Computed values

When Ca2Ga2Se2S3 (P-3m1) is calculated with evGW0, the calculated E_gap is 2.73 eV.
We ran r2SCAN+rVV10 on K3LaBi2Te6 (C2/m) and found that its calculated direct band gap is 2.33 eV and its calculated energy gap including spin-orbit interaction is 1.42 eV.
We ran rigid-ion Morse (force field) on cubic CaSiO3 perovskite and found that its volume is 9.7 Å³ per atom. In experiments on CaSiO3 (P-1), the volume is 12.56 Å³/atom (diffraction).
We ran r2SCAN+rVV10 with HSE06 band edges on a H interstitial in ordered Mg0.75Zn0.25Te (P-43m) (growth conditions giving the lowest defect formation energy) and found that its formation energy (EF = Eg/2) is 1.89 eV.
When a (001) slab of Cu3AlSe4 (I-42m) (half a layer of Cu termination above 2 Se) is calculated with r2SCAN, the work function is 5.93 eV.
When skutterudite PrRu4P12 is calculated with LDA, the elastic stiffness c33 is 330 GPa, the elastic stiffness c44 is 110 GPa and the elastic stiffness c66 is 110 GPa.
When HoTcAl (Imma) is calculated with PBEsol, the mean formation energy of a set of vacancies is 2.31 eV.
We ran r2SCAN+U on K3Ba2UO6 (C2/m) and found that its μ_U is 0.91 μB.